Calculated properties

1. zinc-blende CdTe in F-43m, (110) surface, 11.7 Å film: PBE0@PBE E_vac − E_VBM 6.09 eV; vs observed: surface ionisation energy 5.8 eV ((110) face)
2. AlIn₂N₃ in Cmc2₁, #36: an optimally tuned hybrid (PBE-based, with a spin-orbit correction) offset of the lowest direct gap above the band gap, calculated with the optimally tuned hybrid 0.00 eV
3. CuCsTe in P6₃/mmc, #194: r²SCAN magnetization M 0.00 μB/atom
4. GaLi in Fd-3m, #227, (001) plane strained biaxially by -2%: GGA-PBEsol (remark: doubtful) N(E) within ~0.2 eV of EF 0.130 states/eV per atom, unscreened plasma energy averaged over polarisation directions 3.087 eV, ab-plane unscreened plasma frequency 2.960 eV, c-axis Drude plasma frequency 3.328 eV, mean ρ0 × λ over crystal directions 38.20 10⁻¹⁶ Ω m², in-plane ρ0 × λ (⊥ c) 43.41 10⁻¹⁶ Ω m²
5. rock-salt PbSe: GGA-PBEsol atomic volume 28.4 Å³/atom; vs observed: volume 28.67 Å³/atom (298 K, diffraction)
6. 4H-SiC:Al ([Al] = 10^19.5 cm⁻³, growth temperature 1800 °C, anion share 0.8): r²SCAN log10 p (cm^-3) 18.75, acceptor binding energy 0.160 eV, log₁₀ of the charge carried by compensating defects in e per cm³ 13.92, dopant chemical potential relative to saturation -0.629 eV
7. Al₇Ti₂C in R-3m, #166, wavelength: 633, thickness: 10: PBEsol, for the best-conducting or the mean polarisation energy ħω_pl of the lowest plasma resonance (highest-conductivity or mean polarisation) 15.79 eV
8. MnGeN₂ in I-42d, #122: r²SCAN linear response spin-wave velocity vsw from linear-response theory 38.0 km s⁻¹
9. RbV3Sb5 in P6/mmm: GGA-PBEsol atomic volume 26.0 Å³/atom
10. HfO2 in P-3m1, sheet, 3 layers: LDA energy of cleavage 0.11 J/m2
11. F/H co-terminated diamond (111) (66.7% F, 33.3% H, ε = −2.5%): LDA (remark: counted from the hydrogen-terminated face) induced surface stress -1.00 N/m
12. MnRbP in P4/nmm, #129: r²SCAN largest atom-resolved magnetic moment 3.94 μB, magnetization 0.00 T, magnetic energy difference ΔE = E_other − EFM (lowest-energy other order) -423 meV per magnetic atom; vs observed: ordered moment 3.87 μB (powder, for Mn, 12.5 K, neutron diffraction)